- Ba2Mn2Si2O9 (Pbca, Z = 8, 293 K, diffraction): unit cell volume (measured) 1683 Å³, or 14.02 Å³ per atom
- YFe2 (MgCu2 type (C15), Fd-3m, Z = 8): unit cell volume (measured) 399.2 Å³, or 16.63 Å³ per atom
- SrPt5 (alloy, P6/mmm, 6 atoms per cell): unit cell volume (measured) 110.1 Å³, or 18.35 Å³ per atom
- SrNdCuS3 (Pnma, 24 atoms per cell, single crystal, single-crystal X-ray diffraction): unit cell volume (measured) 518.6 Å³, or 21.61 Å³ per atom
- RbAu (Pm-3m, 2 atoms per cell, diffraction): unit cell volume (measured) 69.27 Å³, or 34.64 Å³ per atom
- CeZnPO (R-3m, hexagonal axes, Z = 6): unit cell volume (measured) 435.1 Å³, or 18.13 Å³ per atom
- La5Re3NiO16 (P-1, Z = 1, diffraction): unit cell volume (measured) 321.8 Å³, or 12.87 Å³ per atom
- BaGdAuSe3 (Cmcm, Z = 4, diffraction): unit cell volume (measured) 630 Å³, or 26.25 Å³ per atom
- C5H11BrN2O (P-1, 40 atoms per cell, 112 K, diffraction): unit cell volume (measured) 362 Å³, or 9.05 Å³ per atom
- Ni5As2 (P63cm, Z = 6, diffraction): unit cell volume (measured) 504.8 Å³, or 12.02 Å³ per atom
- ZrN (cubic, Fm-3m, 8 atoms per cell, combustion-synthesized powder): unit cell volume (measured) 95.82 Å³, or 11.98 Å³ per atom
- Sr3GaSb3 (P21/c, 56 atoms per cell, diffraction): unit cell volume (measured) 1884 Å³, or 33.64 Å³ per atom